Computed values

B2PuTc (#62) by r²SCAN -> energy above the convex hull 0.0 meV atom⁻¹, cohesive energy 5.96 eV/atom, electronic density of states at the Fermi level N(EF) 0.45 per eV per atom, unenhanced Sommerfeld coefficient γ 4.28 mJ/(mol K²), calculated density 11.93 g/cc, formation enthalpy with spin-orbit coupling -0.521 eV/atom
2H-NbSe2 (P63/mmc), +4.5% biaxial strain in the (0001) plane by PBEsol+DMFT -> electronic specific heat coefficient 11.628 mJ/(mol K²); vs experiment: NbSe2 (P63/mmc): Sommerfeld coefficient = 19.08 mJ/(mol K²) (from 0.6 to 10 K, by relaxation calorimetry, on a single crystal)
Ca2Ni4RhSb3 (#115) by r²SCAN -> energy above the convex hull 77 meV atom⁻¹, cohesive energy 4.07 eV/atom, electronic density of states at the Fermi level N(EF) 0.79 per eV per atom, unenhanced Sommerfeld coefficient γ 18.6 mJ/(mol K²), calculated density 7.05 g/cc, formation enthalpy with spin-orbit coupling -0.479 eV/atom
(1 0 0) Co2Ge2Lu surface (#139), 5.8 Å film by PBEsol+DMFT -> electronic specific heat coefficient 12.925 mJ/(mol K²)
B4Nd2Ni5 (#12) by r²SCAN -> energy above the convex hull 3 meV atom⁻¹, electronic density of states at the Fermi level N(EF) 0.47 per eV per atom, unenhanced Sommerfeld coefficient γ 12.1 mJ/(mol K²), calculated density 7.66 g/cc
Cu6FePd12 (#148) by r²SCAN -> energy above the convex hull 31 meV atom⁻¹, cohesive energy 4.16 eV/atom, electronic density of states at the Fermi level N(EF) 0.59 per eV per atom, unenhanced Sommerfeld coefficient γ 26.2 mJ/(mol K²), calculated density 10.83 g/cc
CoGeY (#62) by PBEsol+DMFT at 600 K with a fixed double counting, paramagnetic -> Eg (DMFT, paramagnetic) 0.0 eV, mass enhancement m*/m from DFT+DMFT 1.40, coefficient of the T-linear electronic heat capacity per formula unit in DMFT 6.8 mJ/(mol K²), largest single-axis instantaneous local moment from dynamical mean-field theory 1.47 μ_B, largest long-lived local moment along one axis in paramagnetic DMFT 0.30 μ_B; vs experiment: band gap = 0 eV (a metal, no gap), Sommerfeld coefficient = 6.6 mJ/(mol K²) (below 10 K, from the specific heat, on a single crystal)
AlCoO3 (#148) by r2SCAN+U -> Cv (T = 50 K) 2.0 J/(mol K), Cv (T = 100 K) 15.0 J/(mol K), Cv (T = 200 K) 53.0 J/(mol K), Cv (T = 298 K) 80.0 J/(mol K), Cv (T = 600 K) 110.5 J/(mol K), Cv (T = 1000 K) 119.0 J/(mol K)
CoAuIn3 (P3m1), at 9 GPa by PBEsol+DMFT -> electronic specific heat coefficient 4.285 mJ/(mol K²)
AgCu5 (#47) by r²SCAN -> energy above the convex hull 65 meV atom⁻¹, cohesive energy 3.66 eV/atom, electronic density of states at the Fermi level N(EF) 0.28 per eV per atom, unenhanced Sommerfeld coefficient γ 4.02 mJ/(mol K²), calculated density 9.44 g/cc
PdSn4 with Ni on 1 of 4 Pd sites by r²SCAN -> relative formation volume ΔVf/V_elements -4.17 %, ΔHf -0.212 eV/atom, formation energy relative to competing phases 0.0054 eV/atom
amorphous N38H32Si30 at 2.522 g/cm³ by r2SCAN+rVV10 (remark: a learned potential made the glass) -> vibrational entropy at 300 K 1.072 k_B per atom, zero point energy EZP 161 meV atom⁻¹